Simulation summary

r²SCAN+rVV10 predicts that Tl2CuF4 (Cmce) has a crystal density of 7.91 g cm⁻³, a ΔE vs. competing phases of -4 meV atom⁻¹ and an atomization energy per atom of 3.69 eV per atom.
PBEsol predicts that antifluorite PRh2 has a full-QHA αV/3 at 300 K (PBEsol) of 7.5 ×10⁻⁶ K⁻¹ and a fraction of the positive thermal expansion canceled by negative-Grüneisen modes at 300 K (PBEsol) of 0.0 %.
PET-OMAD-S (machine-learned potential) gives GaAl2 (P-3m1) (+3% uniaxial strain along [0001], other dimensions held) an E(ε) − E(0) of 4.519 meV atom⁻¹ and a uniaxial stress σ (positive in tension) of 2.771 GPa.
r2SCAN gives monoclinic AlGaO3 (#12) a high-frequency dielectric constant of 3.34, a wavenumber of the lowest optical phonon at the Γ point of 121 cm⁻¹ and a maximum zone-center phonon frequency with LO-TO splitting of 851 cm⁻¹.
r²SCAN+rVV10 predicts that CaMnN2 (R-3m) has a maximum local moment m_max of 2.63 Bohr magnetons, a saturation magnetic polarisation Js of 0.00 T and a ferromagnetic stabilization energy relative to the lowest competing magnetic order of -7 meV per magnetic atom.
r²SCAN+U gives LiVMoCl6 (R3) a maximum local moment m_max of 2.51 Bohr magnetons, a saturation magnetic polarisation Js of 0.36 T and a ferromagnetic stabilization energy relative to the lowest competing magnetic order of 2 meV per magnetic atom.
PBEsol gives the tetragonal BaFe2P2(101) surface (#139) (14.5 Å film) (remark: doubtful) a density of states within about 0.2 eV of the Fermi energy of 0.736 states/eV per atom.
r²SCAN+rVV10 gives TaSCl (P31m) a theoretical band gap Eg of 0.40 eV.
r2SCAN gives cubic Cl3InMg (#221) a theoretical band gap Eg of 3.83 eV.
r2SCAN predicts that CsTiOF3 (P31m) has a crystal density of 4.05 g cm⁻³, a ΔE vs. competing phases of 58 meV atom⁻¹ and an atomization energy per atom of 5.24 eV per atom.
r²SCAN+U fit to orders, Monte Carlo gives cubic perovskite F3NiTl a Néel point from a spin-model fit to magnetic orders of 160 K.
PBE gives the HfGa2-type Al2Ti(001) surface (6.0 Å film) a surface formation energy of 1.68 J/m².
PBEsol gives fluorite-type CoSi2 (#225) (at 5 GPa) a density of states within about 0.2 eV of the Fermi energy of 0.329 states/eV per atom, a mean Fermi speed of 7.658 10⁵ m/s, an intraband plasma frequency ωp (isotropic average) of 6.554 eV and a (ρλ)_avg over directions of 9.090 10⁻¹⁶ Ω m². In experiments on CoSi2 (Fm-3m) at ambient pressure, the plasma energy is 5.8 eV (optical).
r²SCAN, for the best-conducting or the mean polarisation gives tetragonal CaCdMg (#129) a lowest plasmon energy ħω_p (highest-conductivity or averaged polarization) of 8.83 eV.
PBEsol predicts that L12 Ir3Zr has a wavenumber of the lowest-lying optical phonon at the Brillouin zone centre (negative if imaginary) of 142.2 cm⁻¹ and an electron mean free path at 300 K of 10.36 nm.
PBEsol+U gives orthorhombic MnRb2Te2 (#72) (at 2 GPa) a magnetic moment per atom of 1.00 μ_B/atom.
PBEsol gives tetragonal Hf2Pd (#139) (+1% biaxial strain in the (001) plane) a density of states within about 0.2 eV of the Fermi energy of 0.573 states/eV per atom, a mean Fermi speed of 5.010 10⁵ m/s, an intraband plasma frequency ωp (isotropic average) of 4.711 eV, an unscreened plasma energy in the basal plane of 4.771 eV, an unscreened plasma frequency along c of 4.590 eV and a (ρλ)_avg over directions of 12.38 10⁻¹⁶ Ω m².
PET-OMAD-S (machine-learned potential) gives wurtzite BP (#186) (at 4 GPa) a VRH shear modulus G of 139.5 GPa, an aggregate Young's modulus Y (VRH) of 332.7 GPa, a stiffness matrix element C11 of 376.5 GPa, a stiffness matrix element C12 of 95.38 GPa, a stiffness matrix element C13 of 59.75 GPa and a stiffness matrix element C33 of 440.5 GPa. Experimentally, BP (F-43m) at ambient pressure has a shear modulus of 136 GPa and a Young's modulus of 324 GPa.
r2SCAN predicts that alpha-F3Ga has a crystal density of 4.56 g cm⁻³ and an atomization energy per atom of 4.27 eV per atom. In the lab, it shows a density of 4.47 g/cm³ (298 K) and a cohesive energy of 4.35 eV per atom (heats of formation).
PBEsol predicts that delta-TiH2 (Fm-3m) (-1% biaxial strain in the (001) plane) has an atomic volume of 7.0 Å3/atom. In experiments on unstrained TiH2 (Fm-3m), the volume is 7.42 Å³/atom (diffraction).
r²SCAN+rVV10 gives half-Heusler HfPtSn a modulus of rigidity of 75 GPa and an elastic modulus of 194 GPa.
MACE-MPA-0 (machine-learned potential) predicts that alpha-Ta2C (P-3m1) (+1% uniaxial strain along [0001]) has an atomic volume of 13.9 Å3/atom. Experimentally, unstrained Ta2C (P-3m1) has a volume of 13.77 Å³/atom (293 K, diffraction).
VASP (PBEsol with hybrid band edges) gives Mg-doped CuScO2 (10^20.4 cm⁻³) grown at 1100 °C with an anion share of 0.8 and a Cu share of 1 a log10 of the p-type carrier density in 1/cm³ of 17.86, a base-10 logarithm of the compensating charge per cubic centimeter of 20.37, a log10 dopant solubility [cm^-3] of 20.81 and a chemical potential excess over saturation of -0.211 eV.
r²SCAN+U predicts that Cs2AgNiF6 (C2/m) has a crystal density of 5.26 g cm⁻³ and a ΔE vs. competing phases of 26 meV atom⁻¹.